Simulation summary

1. tetragonal HfRu2RhB in P4/mmm, no. 123: r²SCAN absorptive part of the interband relative permittivity at 0.5 eV 20, absorptive part of the interband relative permittivity at 0.75 eV 21, absorptive part of the interband relative permittivity at 1 eV 17, absorptive part of the interband relative permittivity at 1.25 eV 13, absorptive part of the interband relative permittivity at 1.5 eV 16, absorptive part of the interband relative permittivity at 2 eV 16
2. ZnBr2 in I-42d, Ga substituting for Zn, 1 in 10: PBEsol+D3(BJ) (remark: doubtful: it includes the strain energy of another functional's geometry) substitution energy 1.1 eV
3. orthorhombic YNiAl2(010) in Cmcm, no. 63, Y termination above 2 Al: r²SCAN E_surf 1.4 J/m²
4. monoclinic CsIn2GaTh3Te3(001) in C2/m, no. 12, differently terminated: r²SCAN+rVV10 E_surf 0.5 J/m²
5. InAsS4 in I-4, As vacancy: r²SCAN+rVV10 with HSE06 band edges (remark: further charges may be stable) ZPL (e⁻ capture at q = 0) 1.52 eV, Franck–Condon relaxation energy on electron trapping by the 0 charge state 0.65 eV, mean phonon energy of the q → q − 1 electron-capture transition with q = 0 31 meV, Huang–Rhys factor (lower bound) for electron capture in the 0 charge state 21.3, classical barrier for nonradiative electron capture in the 0 charge state 0.30 eV, luminescence peak if a centre of charge 0 captures an electron radiatively 0.88 eV
6. tetragonal Ca2Pt4AgSn3 in P-4m2, no. 115: r²SCAN mean Bader effective charge QB of Ca 1.47 e, mean Bader effective charge QB of Pt -1.11 e, mean Bader effective charge QB of Ag -0.09 e, mean Bader effective charge QB of Sn 0.53 e
7. zinc-blende CdSe in F-43m: HSE06 V/N 29 Å³/atom; vs experiment: CdSe (P63mc): volume = 28.05 Å³/atom (diffraction)
8. monoclinic Li5MgNi2ScIrO10(151) in C2, no. 5: r²SCAN E_surf 1.1 J/m²
9. LuNb0.75Ta0.25O4 in C2/c, no. 15, disordered solid solution: r²SCAN V/N 12 Å³/atom
10. Mg3ZnSe4 in Amm2, +2% biaxial strain in the (010) plane: HSE06 calculated Eg 3.0 eV
11. trigonal Zn2Mn2Nb2O9 in P-3c1, no. 165: HSE06 calculated smallest direct gap 3.33 eV, calculated Eg (with SOC) 3.02 eV
12. orthorhombic MgGa2SiN4 in Pmn21, no. 31, temperature: 300, carriers: electrons, doping: 19: r²SCAN longitudinal elastic modulus (AMSET input) 343 GPa
13. tetragonal rubidium tetrafluoroaluminate (RbAlF4) in I4/mcm, no. 140: r²SCAN ΔE(VB1–VB2) 0.00 eV
14. rhombohedral HgMnI2 in R-3m, no. 166: HSE06 calculated smallest direct gap 3.06 eV, calculated Eg (with SOC) 2.63 eV
15. monoclinic K6O3Cl in P21/m, no. 11: HSE06 largest absolute integrated magnetization in any O atomic sphere 0.49 Bohr magnetons
16. monoclinic ScV3O9 in C2/c, no. 15, hole transport: HSE06 + SOC (remark: The holes are so heavy that they may hop rather than move in bands, which the calculation assumes) thermoelectric power at 600 K and a carrier density of 1e+18 cm⁻³ 811 μV/K, thermoelectric power at 600 K and a carrier density of 1e+19 cm⁻³ 613 μV/K, thermoelectric power at 600 K and a carrier density of 1e+20 cm⁻³ 414 μV/K, thermoelectric power at 600 K and a carrier density of 1e+21 cm⁻³ 214 μV/K
17. black zinc diphosphide: r²SCAN RMS displacement per Cartesian direction of P atoms at 0 K 4.7 pm, RMS displacement per Cartesian direction of P atoms at 300 K 7.9 pm, RMS displacement per Cartesian direction of Zn atoms at 0 K 4.5 pm, RMS displacement per Cartesian direction of Zn atoms at 300 K 9.0 pm
18. orthorhombic CoNiAgCu in Pmm2, no. 25: r²SCAN V/N 13 Å³/atom
19. 1T-PtS2 in P-3m1: r²SCAN+rVV10 stiffness matrix element C11 212 GPa, stiffness matrix element C12 64.2 GPa, stiffness matrix element C13 27.5 GPa, stiffness matrix element C33 24.3 GPa, stiffness matrix element C44 25.4 GPa, stiffness matrix element C14 -15.5 GPa
20. wurtzite GaN in P63mc, vacancy of N next to interstitial H: HSE06 (remark: the atom fills the vacancy) (+2/0) transition level above the valence band 2.28 eV, (+2/0) transition level below the conduction band 0.91 eV
21. tetragonal Rb2VOF5 in I4mm, no. 107: r²SCAN ∂Eg/∂p 7.7 meV/GPa, calculated volume deformation potential of the band gap aV -0.15 eV, calculated direct band gap deformation potential ∂Eg,dir/∂ln V -0.24 eV, modulus of hydrostatic compression 19.9 GPa
22. tetragonal BaTiNiAs2 in I-4m2, no. 119: HSE06 calculated smallest direct gap 0.42 eV, calculated Eg (with SOC) 0.35 eV, calculated smallest direct gap including spin–orbit coupling (SOC) 0.40 eV
23. tetragonal TiFe2Ni in P4/mmm, no. 123: r²SCAN Drude plasma energy ħΩ_p 4.25 eV, root mean square (RMS) electron velocity on the Fermi surface 3.23 ×10⁵ m/s, ρλ 10.3 ×10⁻¹⁶ Ω m², minimum plasma energy ħω_p 4.16 eV, maximum plasma frequency 4.29 eV, figure of merit ρλ along the optimal transport axis 10.3 ×10⁻¹⁶ Ω m²
24. monoclinic Ag2HgGeS4(010) in Pc, no. 7, 2 S termination above AgHg: r²SCAN E_surf 0.2 J/m²
25. CaCu2O4 in Pmna: r²SCAN static εr 10
26. tetragonal Ho2RhIn8 in P4/mmm, no. 123: r²SCAN (remark: metallic, and in good metals electrons carry most of the heat) Pugh's ratio B/G 2.14, longitudinal sound velocity 3.65 km/s, transverse sound velocity 1.96 km/s, mean sound velocity vm 2.19 km/s, Debye temperature 229 K, κph,min 0.52 W m⁻¹ K⁻¹
27. trigonal RbNaHgF6 in P312, no. 149: HSE06 largest absolute integrated magnetization in any Hg atomic sphere 0.60 Bohr magnetons, largest absolute integrated magnetization in any F atomic sphere 0.24 Bohr magnetons
28. GaSe on MgPSe3: HSE06 with r²SCAN's spin-orbit shift calculated band gap of MgPSe3 3.039 eV, calculated band gap of GaSe 2.983 eV
29. Sr2Pt3AuBi4 in P-4m2: r²SCAN+rVV10 Drude plasma energy ħΩ_p 3.79 eV, root mean square (RMS) electron velocity on the Fermi surface 6.11 ×10⁵ m/s, ρλ 22.1 ×10⁻¹⁶ Ω m², minimum plasma energy ħω_p 2.57 eV, maximum plasma frequency 4.26 eV, figure of merit ρλ along the optimal transport axis 18.1 ×10⁻¹⁶ Ω m²
30. monoclinic stannous fluoroborate (Sn(BF4)2) in C2/m, no. 12: r²SCAN+rVV10 Pugh's ratio B/G 3.52, longitudinal sound velocity 4.07 km/s, transverse sound velocity 1.85 km/s, mean sound velocity vm 2.08 km/s, Debye temperature 274 K, κph,min 0.84 W m⁻¹ K⁻¹
31. cubic Ni4PdAu in F-43m, no. 216: r²SCAN Ni–Ni nearest-neighbor distance 2.36 Å, dNN(Ni–Au) 2.77 Å, dNN(Ni–Pd) 2.77 Å
32. cubic Ba2BiScO6 in Fm-3m, no. 225: r²SCAN ∂Eg/∂p 55.8 meV/GPa, calculated volume deformation potential of the band gap aV -7.69 eV, calculated direct band gap deformation potential ∂Eg,dir/∂ln V -7.73 eV, modulus of hydrostatic compression 138 GPa